Simulation summary

Within MACE-MPA-0+D3(BJ) (machine-learned potential), CsRb₃AuICl₂ in Pm is found to have an enthalpy of formation of -1.56 eV atom⁻¹.
Within r2SCAN + spin-orbit coupling, Ba₂InRuO₆ in Fm3̄m is found to have an O orbital moment for magnetization along the c axis of 0.003 μB and a μ_orb of O (spins ∥ a) of 0.003 μB.
Within r2SCAN+rVV10 with HSE06 band edges, the V_Sr defect in SrCa₈As₆ in R3̄ (in the growth environment that most promotes this defect) is found to have a ΔE_f(q = 0) with the Fermi energy at the VBM of 2.44 eV, a ΔE_f(q = -1) with the Fermi energy at the VBM of 2.48 eV and a ΔE_f(q = -2) with the Fermi energy at the VBM of 2.64 eV.
Rb2CeO3 in C2/m was studied in r2SCAN + spin-orbit coupling, where its valence-band spin-splitting energy equals 0.00 meV, its spin-splitting parameter α of the valence band equals 0.00 eV Å, its spin-orbit-induced spin splitting in the conduction band equals 0.00 meV and its linear spin-splitting coefficient of the conduction band equals 0.00 eV Å.
C₈H₁₀ClNO₃ in P1̄ was studied in r2SCAN+rVV10, where its 44 component of the elastic stiffness tensor in Voigt notation equals 26.5 GPa, its 55 component of the elastic stiffness tensor in Voigt notation equals 3.5 GPa, its 66 component of the elastic stiffness tensor in Voigt notation equals 6.0 GPa, its 14 component of the elastic stiffness tensor in Voigt notation equals 1.3 GPa, its 15 component of the elastic stiffness tensor in Voigt notation equals -1.7 GPa and its 16 component of the elastic stiffness tensor in Voigt notation equals -1.4 GPa.
BaSrCaMg in Pmm2 (3:3 superlattice) was studied in PBEsol, where its ρ equals 2.818 g/cm³, its average distance from each atom to its closest neighbor equals 3.642 Å, its lattice constant a equals 4.261 Å, its unit cell dimension b equals 12.60 Å, its unit-cell edge length c equals 9.525 Å and its mean nearest-neighbour (NN) distance of calcium for a coordination number of 13 equals 4.028 Å.
Pt₁₂AlSn₃ in P4/mmm was studied in r2SCAN, where its electric field gradient V_zz at Al equals -0.39 ×10²¹ V/m², its Al quadrupolar asymmetry parameter η_Q equals 0.00, its Al quadrupolar coupling constant C_Q (absolute value) equals 1.39 MHz and its frequency of the uppermost Al NQR line equals 0.416 MHz.
Within rev-vdW-DF2, SrZn₂Sb₂ in P3̄m1 (+1.2% axial strain in the [11̄00] direction) is found to have a density of states within about 0.2 eV of the Fermi energy of 0.049 states/eV per atom.
Within r2SCAN+rVV10, a Pt(110) (Fm3̄m)/ZnGeP₂(110) (I4̄2d) junction is found to have a closest atomic contact across the interface of 2.21 Å and an interface dipole of 0.710 eV.
Measurements on Cu3P (P63cm) find a volume of 12.61 Å³/atom (diffraction). copper(I) phosphide in Pm3̄m was studied in HSE06, where its cell volume per atom equals 21.4 A^3/atom.
Experimentally, SiP2 (Pnma) has an optical gap of 2.06 eV (5.5 K, A-exciton photoluminescence). Within HSEsol, pyrite-type silicon diphosphide is found to have a theoretical E_gap of 0.00 eV.
Within r2SCAN+rVV10, Pd2AgZn in P4/mmm is found to have a density of states within about 0.2 eV of the Fermi energy of 0.230 states/eV per atom and a mean carrier speed at the Fermi energy of 9.832 10⁵ m/s.
Within r2SCAN, CaGa in Pnma is found to have a first-neighbor distance r(Ga–Ga) of 2.58 Å and a Ca–Ga nearest-neighbor distance of 3.14 Å.
Within HSE06, Cs₃Mn₂Br₂Cl₅ in I4/mmm is found to have a theoretical smallest direct gap of 5.34 eV.
Within HSE06, SrAuScSe₃ in Cmcm is found to have a theoretical smallest direct gap of 1.84 eV, a theoretical band gap with SOC of 1.65 eV and a theoretical direct band gap with SOC of 1.79 eV.
Within r2SCAN+rVV10, Ba₅Bi₂OTe in P4/mmm is found to have an E above hull of 32 meV per atom, a cohesive energy of 4.18 eV atom⁻¹, a ρ of 5.93 g/cm³ and a spin-orbit-corrected formation energy per atom of -1.770 eV atom⁻¹.
HfTi₂MoC₂N₂ in C2 (ordered, space group Imm2) was studied in r2SCAN, where its lattice constant a equals 6.177 Å, its unit cell dimension b equals 8.805 Å, its unit-cell edge length c equals 4.360 Å, its ρ equals 8.339 g/cm³ and its average distance from each atom to its closest neighbor equals 2.136 Å.
Ta₂NbMo₃ in P4/mmm was studied in r2SCAN, where its maximum ρλ over the transport axes equals 9.21 ×10⁻¹⁶ Ω m².
MgVAs₂O₇ in P2₁/c was studied in r2SCAN+U, where its V quadrupolar coupling constant C_Q (absolute value) equals 3.61 MHz and its frequency of the uppermost V NQR line equals 0.707 MHz.
Within r2SCAN, Ca₃Pd₂Si₄ in C2/m is found to have a maximum ρλ over the transport axes of 56.8 ×10⁻¹⁶ Ω m².
Within HSE06 + spin-orbit coupling, hole carriers in uranyl hydroxide in Cmce is found to have a (S²σ/τ)_max at T = 300 K of 5.5 ×10¹⁰ W/(m K² s), a (S²σ/τ)_max at T = 600 K of 18 ×10¹⁰ W/(m K² s) and a (S²σ/τ)_max at T = 900 K of 30 ×10¹⁰ W/(m K² s).
Within r2SCAN, NaYGe₂O₆ in C2/c is found to have a Bader volume averaged over Na sites of 9.1 Å3, a Bader volume averaged over Y sites of 12.4 Å3, a Bader volume averaged over Ge sites of 7.9 Å3 and a Bader volume averaged over O sites of 16.5 Å3.
Within r2SCAN, DyPdIn in P6̄2m is found to have a cell volume per atom of 21.6 A^3/atom.
Within r2SCAN, Y₂RuPdAl₄ in Amm2 is found to have a spectral extent of optical hyperbolicity of 0.00 eV and a mean imaginary dielectric constant ε₂ due to interband transitions at wavelengths of 800 to 2500 nm of 33.